| Formula | Symmetry | Functional | Volume [Å³ per atom] | measured |
|---|---|---|---|---|
| C<sub>8</sub>H<sub>8</sub>Br<sub>4</sub> | P2<sub>1</sub>/c, #14 | HSE06+D3(BJ) | 13 | volume = 13.40 Å³/atom (173 K, diffraction) |
| CaNi<sub>2</sub>Sb | R-3m, #166 | DFT (r2SCAN) | 19 | - |